At the r2SCAN+rVV10 level, triclinic C18H12BrN5O (P-1, #2) shows a mean C Bader volume of 9.8 Å3, a mean H Bader volume of 6.2 Å3, a mean O Bader volume of 17.2 Å3, a mean N Bader volume of 14.8 Å3 and a mean Br Bader volume of 35.7 Å3. At the PET-MAD-S 1.6 (machine-learned potential) level, tetragonal AgCuIn (I4mm, #107) (under biaxial strain of -3% in the (100) plane) shows a lowest zone-centre optic mode frequency (negative when imaginary) of 107.4 cm⁻¹. At the r2SCAN meta-GGA level, orthorhombic CaSnO3(121) (Imma, #74) (terminated by 2 O, with O beneath, from the bulk band edges) shows a surface ionization potential (IP) of 6.83 eV. Experimentally, CaSnO3 (Pnma) has a surface ionisation energy of 8.207 eV (film, 17 nm, in situ UPS). At the r2SCAN+rVV10 level, an AlP(110) (F-43m)/RbCl(100) (Fm-3m) stack shows a work of interfacial separation of 0.31 J m⁻², a d_min (film–substrate) of 2.30 Å and an interface dipole of 1.88 eV.